Simulation summary

Crystal; Symmetry; Case; Method; Remark; Result; observed
Ga₂TeSeS; Cc; -; r2SCAN+rVV10; -; energy of formation -0.59 eV per atom; -
MgTi₂Pd₈; C2/m; -; r2SCAN; -; volume 15.2 Å³ per atom; -
Cu2FeAlO4; P-3m1; at 600 K; r2SCAN+U; -; "lattice thermal conductivity 12 W/(m K); isotopically pure lattice thermal conductivity 12 W/(m K); lattice thermal conductivity in 100 nm grains 8.0 W/(m K); lattice thermal diffusivity 3.4 mm²/s; isochoric heat capacity 3.60 MJ/(m³ K); heat capacity weighted anharmonic linewidth percent of frequency 4.5"; -
ZrNb₂Si₂; P4/mbm; -; r2SCAN; -; mean interband ε2 from 800 to 2500 nm 40; -
Sc2Ge2O5; P-3m1; -; HSE06; -; "onset of strong absorption (10 per μm) 1.701 eV; reflectance at 589 nm 21.88 %; refractive index at 589 nm 2.666; extinction coefficient at 589 nm 0.460; refractive index at 193 nm 2.511; extinction coefficient at 193 nm 1.995"; -
CO2; Pbcn; -; r2SCAN+D3(BJ)-ATM; -; volume 14.4 Å³ per atom; CO2 (Pa-3): volume 14.82 Å³/atom (150 K, diffraction)
Na₃H₅Se₄O₁₆; P1̄; holes; HSE06 with spin–orbit coupling; The holes are so heavy that they may hop rather than move in bands, which the calculation assumes; "Seebeck coefficient at 600 K (doping 1e+18 per cm³) 853 μV/K; Seebeck coefficient at 600 K (doping 1e+19 per cm³) 655 μV/K; Seebeck coefficient at 600 K (doping 1e+20 per cm³) 456 μV/K; Seebeck coefficient at 600 K (doping 1e+21 per cm³) 257 μV/K"; -
SrAu₂S₂; I4₁/amd; -; r2SCAN+rVV10; -; "vibrational free energy (50 K) 27 meV/atom; vibrational free energy (100 K) 19 meV/atom; vibrational free energy (200 K) -9 meV/atom; vibrational free energy (298 K) -47 meV/atom; vibrational free energy (600 K) -207 meV/atom; vibrational free energy (1000 K) -479 meV/atom"; -
β-CuCNS; R3m; -0.8% uniaxial strain parallel to [112̄0]; HSE06+BSE; -; "binding energy of the lowest direct exciton 0.414 eV; energy of the lowest bright exciton 3.282 eV; refractive index at 589 nm with excitons 2.331"; -
Ca₂Rh₅GaGe₂; P4/mbm; -; r2SCAN; -; "quadrupole coupling size (Ga) 17.0 MHz; highest NQR line (Ga) 8.49 MHz; field gradient Vzz (Ge) -1.15 ×10²¹ V/m²; field gradient's asymmetry (Ge) 0.23; quadrupole coupling size (Ge) 5.43 MHz; highest NQR line (Ge) 0.901 MHz"; -
YAlF₆; Fm3̄m; at the lattice parameters of YGaF₆; r2SCAN; -; static permittivity 5.5; -
Hf₈MnPt₂; C2/m; -; r2SCAN; -; "nearest neighbours (Hf–Mn) 2.52 Å; nearest neighbours (Hf–Pt) 2.60 Å"; -
Zr₈Fe₂Rh; C2/m; -; r2SCAN; -; volume 19.8 Å³ per atom; -
ScNi₂ (111) [Fd3̄m]/Hf₂S (0001) [P6₃/mmc] interface; -; -; r2SCAN+rVV10; -; "work of separation 4.61 J/m²; shortest distance across 2.42 Å; contact potential 0.22 eV"; -
C₃H₁₀ClN₃S; P1̄; -; HSE06; -; "calculated least direct gap 5.95 eV; calculated band gap with spin-orbit coupling 5.87 eV"; -
ZrTi₂C₃; P3̄m1; -; PBEsol+DMFT at 600 K with a fixed double counting, paramagnetic; -; "paramagnet's gap by DMFT 0.0 eV; mass enhancement by DMFT 1.03; electronic heat capacity coefficient γ by DMFT, per formula unit 2.2 mJ/(mol K²); largest instantaneous local moment along one axis by DMFT 1.48 μB; paramagnet's largest lasting local moment along one axis by DMFT 0.03 μB"; -